Simulation summary

CsHoZnTe3 [#63], at 300 K by r2SCAN+rVV10 → median speed of the phonons responsible for heat conduction along the easiest heat-flow direction 1.2 km s⁻¹, median lifetime of heat-carrying phonons along the direction of highest thermal conductivity 12 ps
2H-molybdenum(IV) telluride [#194] by r2SCAN+rVV10 → dE_g/dP -93.4 meV/GPa, calculated volume deformation potential of the band gap aV 3.13 eV, calculated dE_g^dir/d ln V -0.67 eV, bulk modulus B 33.5 GPa [experimental value: bulk modulus = 39.4 GPa (by x-ray diffraction under pressure, on a powder)]
Ti3SnO8 [#3] by DFT (r2SCAN) → cell parameter a 4.600 Å, b-axis length 5.589 Å, c lattice constant 4.970 Å
BeZn2Se3 [Imm2] by BLYP+U → lowest zone-centre optic mode frequency (negative when imaginary) 73.37 cm^-1, mean high-frequency relative permittivity 6.752, static refractive index n(0) averaged over directions 2.599 [experimental value: BeZn2Se3 (alloy, F-43m): refractive index = 2.4187 (ellipsometry in the visible)]
Pb5Se4Te [P-3m1] by GW (G₀W₀@r2SCAN) → calculated VBM–CBM gap 1.22 eV
Pd3Tl2S2 [R-3m], (01-12) surface, ending in PdTl2 over S and, on the other side, ending in S over 2 Pd by DFT (r2SCAN) → mean specific surface energy 0.70 J/m², mean tensile surface stress τ (in-plane average) 0.6 N/m
Hf3ZrO8 [#1] by DFT (r2SCAN) → n(Hf 5d) per atom summed over filled states 1.6, band center ε_5d − E_VBM of occupied Hf states -3.42 eV, n(Zr 4d) per atom summed over filled states 1.7, band center ε_4d − E_VBM of occupied Zr states -3.37 eV, n(O 2p) per atom summed over filled states 4.9, band center ε_2p − E_VBM of occupied O states -2.38 eV
TaCu5Au4 [#123] by DFT (r2SCAN) → interband ε2 at 0.5 eV 98, interband ε2 at 0.75 eV 66, interband ε2 at 1 eV 40, interband ε2 at 1.25 eV 33, interband ε2 at 1.5 eV 22, interband ε2 at 2 eV 17
MnRh2Zn [#123] by DFT (r2SCAN) → electric field gradient (EFG) Vzz at zinc nuclei -0.55 ×10²¹ V/m², asymmetry parameter of the electric field gradient at Zn 0.16, Zn NQCC (absolute value) 1.61 MHz, position of the highest-frequency peak in the zinc NQR spectrum 0.482 MHz
BiO2 [C2/c], temperature: 300, grain: 20 by Boltzmann equation in PET-MAD, on a structure that the potential relaxed and DFT didn't → mean lattice thermal conductivity κL at 300 K (BTE, machine learning potential) 4.62 W/(m·K), κph at 300 K along the most thermally conductive direction, from the BTE using a machine learning potential (MLP) 6.33 W/(m·K), lattice thermal conductivity along the least conductive direction at 300 K (BTE, machine-learned potential) 3.43 W/(m·K), MLIP-based Boltzmann-transport lattice thermal conductivity anisotropy (highest/lowest direction) at 300 K 1.84, Tr(κL)/3 of the isotope-pure crystal at 300 K from the phonon Boltzmann equation with an ML interatomic potential 4.62 W/(m·K), average phonon linewidth-to-frequency ratio at 300 K from the Boltzmann transport equation with a machine-learned interatomic potential 2.11 %
Zr4CoBi2 [I4/mcm] by DFT (r2SCAN) → Drude plasma frequency 1.88 eV, square root of the mean-square Fermi velocity 2.72 ×10⁵ m/s, ρλ 39.8 ×10⁻¹⁶ Ω m², smallest principal plasma frequency 1.40 eV, largest intraband plasma frequency 2.58 eV, product of bulk resistivity and mean free path (ρ0λ) along the optimal axis 18.9 ×10⁻¹⁶ Ω m²
calcium tetrafluoroberyllate [#141] by DFT (r2SCAN) → average volume per atom 12.0 Å³/atom
ErMoO4F [#14], Mg_{Er} by r2SCAN with HSE06 band edges (remark: further charges may be stable) → emission linewidth at 300 K for electron capture by the 0 charge state 0.87 eV
θ-Al2O3 [C2/m], vacancy of O next to interstitial H by hybrid DFT (HSE06) (remark: the atom fills the vacancy) → Eb (V_{O}[0] + H_{i}[+] → (V_{O}-H_{i})[+], > 0 is attractive) 2.17 eV
Fe2Ni7Zn2 [#2] by DFT (r2SCAN) → volume magnetization μ0M 0.91 T, P(EF) -47 %
PtAg6 [#166] by DFT (r2SCAN) → average volume per atom 17.0 Å³/atom
AuBi2F12 [#2], two-dimensional structure, 1 layer by rVV10 → cleaving energy 0.39 J/m²
MoSi2-type Ti2Pd [I4/mmm] by DFT (r2SCAN) → average volume per atom 15.9 Å³/atom [experimental value: volume = 16.00 Å³/atom (diffraction)]
RbAuBr4 [P21/c], at 300 K by r2SCAN+rVV10 → κL 0.29 W/(m·K), lattice thermal conductivity κl in the absence of isotopic disorder 0.29 W/(m·K), κph with boundary scattering for 100 nm grains 0.27 W/(m·K), lattice heat diffusivity 0.24 mm²/s, constant-volume volumetric heat capacity ρc_v 1.24 MJ/(m³ K), anharmonic phonon line width in % of frequency (heat-capacity-weighted average) 7.8
InGa2Sb3 [#44] by PET-OMat-S (machine-learned potential) (remark: without LO-TO splitting) → highest optical phonon frequency at Γ 201 cm^-1
RbCaCoH6 [#216] by hybrid DFT (HSE06) → calculated VBM–CBM gap 4.28 eV
Sr2Pd4Sn3 [Cmce] by DFT (r2SCAN) → total DOS at the Fermi energy calculated with SOC 0.43 per eV per atom
LaY2In [P4/mmm] by DFT (r2SCAN) → 5d-projected local density of states at the Fermi level per eV per lanthanum atom 0.59, 4f-projected local density of states at the Fermi level per eV per lanthanum atom 0.082, 4d-projected local density of states at the Fermi level per eV per yttrium atom 0.63, 5s-projected local density of states at the Fermi level per eV per indium atom 0.015, 5p-projected local density of states at the Fermi level per eV per indium atom 0.32
SiAsSe [#52] by r2SCAN+rVV10 → CBM effective mass 1.00 m_0